First-principles data

crystal, space group, system, theory, remark, result, measured
LaCrUO6, P-31c, -, r²SCAN+U shifted to the HSE06 gap, -, direct optical absorption onset E_onset at 1 μm⁻¹ 3.43 eV; theoretical E_onset − Eg 0.22 eV; direct optical absorption onset E_onset at 10 μm⁻¹ 4.05 eV; direct contribution to the absorption coefficient at 589 nm 0.00 per μm; ideal PCE at 0.5 μm absorber thickness (direct transitions only) 1.5 %, -
CsGdS4, P4/nbm, -, r²SCAN+rVV10, -, mean Cs Bader volume 36.9 Å³; mean Gd Bader volume 16.2 Å³; mean S Bader volume 25.0 Å³, -
K3CeAc2Se6, C2/m, -, r²SCAN+rVV10, -, μ_0M_s 0.029 T, -
C22H12S4, C2/c, -, DFT-HSE06, -, theoretical direct band gap 2.18 eV; theoretical energy gap including spin-orbit interaction 2.07 eV, -
MnF2·2H2O, C2/m, -, r²SCAN+U+rVV10, -, atomic volume 8.8 Å^3/atom, -
Ca2AgAu7, P-4m2, -, DFT-r2SCAN, -, smallest gold–gold separation d_min 2.67 angstrom; nearest-neighbour Ag–Au distance 2.82 angstrom; nearest-neighbour Ca–Au distance 3.10 angstrom, -
LuHfMnNi2, Pmmm, 1 + 1 superlattice, PBEsol+DMFT, -, long-time d-shell moment in the paramagnet (maximum over sites) 3.247 Bohr magnetons; highest instantaneous on-site magnetic moment of the d electrons 3.451 Bohr magnetons, -
Sr2GeO4 (strontium orthogermanate), Fddd, "La on the Sr site, in the growth that favours it most", r²SCAN with HSE06 band edges, -, formation energy with the Fermi level at midgap -0.48 eV, -
BaNi3As3, Pm-3n, -, DFT-r2SCAN, -, zz component of the Ba electric-field-gradient tensor in its principal axis system 0.00 ×10²¹ V/m²; zz component of the Ni electric-field-gradient tensor in its principal axis system 2.04 ×10²¹ V/m²; EFG asymmetry parameter η at the Ni site 0.00; Ni quadrupolar coupling constant CQ (absolute value) 8.00 MHz; maximum nickel nuclear quadrupole resonance (NQR) frequency 4.00 MHz; zz component of the As electric-field-gradient tensor in its principal axis system 3.63 ×10²¹ V/m², -
CaFePdGe2, I-4m2, -, DFT-r2SCAN, "metallic, and in good metals electrons carry most of the heat", Pugh's ductility index (B/G) 2.15; P-wave velocity VP 4.82 km/s; shear sound velocity 2.58 km/s; mean sound speed 2.88 km/s; Debye temperature θD 327 K; glass limit of κ_lat 0.80 W/m-K, -
CaZrGeO5, P-1, Li on the Ca site, r²SCAN with HSE06 band edges, further charges may be stable, emission FWHM at room temperature for electron capture in charge state 0 0.77 eV, -
C15H13ClN2O2S, P-1, "C vacancy, site 2i at 0.24 0.99 0.43", DD-RSH-CAM, further charges may be stable, E(+2/0) - E_VBM 0.02 eV; E_CBM - E(+2/0) 4.49 eV, -
Sc3Al4, Immm, -, DFT-r2SCAN, -, resistivity–mean free path product along the worst axis 33.2 ×10⁻¹⁶ Ω m²; spin polarization of the current 23 %, -
La8AuSn2, C2/m, -, DFT-r2SCAN, -, average Bader charge of La 0.75 e; average Bader charge of Au -2.18 e; average Bader charge of Sn -1.92 e, -
BaSnF6 (barium hexafluorostannate), Fm-3m, -0.8% biaxial strain in the (111) plane, G0W0+BSE, -, binding energy E_bind of the lowest momentum-direct exciton 3.328 eV; energy of the first bright exciton 7.895 eV; refractive index at 589 nm including excitonic effects 1.355, -
CaCu2P2, P4/nmm, -, DFT-r2SCAN, -, mean Ca Bader volume 12.8 Å³; mean Cu Bader volume 12.9 Å³; mean P Bader volume 19.9 Å³, -
24R-SiC, R3m, -, DFT-r2SCAN, -, atomic volume 10.3 Å^3/atom, "volume 10.37 Å³/atom (24-layer polytype, diffraction)"
LuAu2Si2, I4/mmm, -, DFT-r2SCAN, -, electronic density of states near the Fermi level (within about 0.2 eV) 0.208 states/eV per atom, -
Na2Ag2PuSe4, C2/m, -, DFT-r2SCAN, -, zz component of the Na electric-field-gradient tensor in its principal axis system 0.59 ×10²¹ V/m²; EFG asymmetry parameter η at the Na site 0.32; Na quadrupolar coupling constant CQ (absolute value) 1.49 MHz; maximum sodium nuclear quadrupole resonance (NQR) frequency 0.758 MHz; zz component of the Ag electric-field-gradient tensor in its principal axis system 1.15 ×10²¹ V/m²; EFG asymmetry parameter η at the Ag site 0.66, -
tetragonal PrOBr(001) on a cubic SiC2N4(100) substrate, -, -, r²SCAN+rVV10 with HSE06 band edges, 4f levels left out, Ev(PrOBr) - Ev(SiC2N4) -0.40 eV; Ec(PrOBr) - Ec(SiC2N4) -0.58 eV, -
CdZn3S3Se, Cm, -, N12-SX, -, theoretical band gap Eg 2.76 eV, -
C2H2B3N3, R3m, -, DD-RSH-CAM, -, theoretical band gap Eg 5.57 eV, -
HfZnAl, Imma, -, DFT-r2SCAN, -, incompressibility 126 GPa, -
La4NiAl3O12, I4/mmm, -, r²SCAN+U, -, n-type DOS effective mass 5.0 mₑ; effective density of states in the conduction band at room temperature 2.8e+20 cm^-3; E(next same-spin CB) − E(lowest CB) 1.51 eV; effective hole mass 2.2 mₑ; hole DOS mass mdh 3.2 mₑ; hole effective density of states (Nv) at room temperature 1.5e+20 cm^-3, -
FeCl6, P-1, -, r²SCAN+U+rVV10, -, zz component of the Fe electric-field-gradient tensor in its principal axis system -3.74 ×10²¹ V/m²; EFG asymmetry parameter η at the Fe site 0.56, -
Sr2CdSe3, Immm, -, r²SCAN0, -, theoretical band gap Eg 3.32 eV, -
Pd2Ge, Pnma, -, DFT-r2SCAN, -, average Bader charge of Pd -0.22 e; average Bader charge of Ge 0.45 e, -
Zr4InSnC2, P-6m2, -, DFT-r2SCAN, -, "plasma frequency along the a axis 4.3 eV; ħω_p,c 2.7 eV", -
La2MgCo9, R3m, -, r²SCAN + SOC, -, magnetic anisotropy energy density 2.16 MJ/m³; magnetic anisotropy energy (MAE) 0.27 meV per magnetic atom; magnetocrystalline anisotropy field μ₀H_A 6.4 T; hardness parameter κ 1.93; theoretical maximum energy product 145 kJ/m³; spin magnetization 0.85 T, -
CaF2 (calcium fluoride), Fm-3m, Y on the Ca site, PBE0, -, metastable E(+1/0) - E_VBM 9.28 eV, -
RuSeS, P2_13, -, DFT-r2SCAN, -, total (electronic + ionic) dielectric constant 19.3, -
C12H14I2N2Zn, C2/c, -, r²SCAN+rVV10, -, Zn quadrupolar coupling constant CQ (absolute value) 8.03 MHz; maximum zinc nuclear quadrupole resonance (NQR) frequency 2.38 MHz; zz component of the I electric-field-gradient tensor in its principal axis system 33.9 ×10²¹ V/m²; EFG asymmetry parameter η at the I site 0.27; I quadrupolar coupling constant CQ (absolute value) 564 MHz; maximum iodine nuclear quadrupole resonance (NQR) frequency 167 MHz, -